[lab-measured] HfPo (P63/mmc, 4 atoms per cell, diffraction): unit cell volume = 95.79 Å³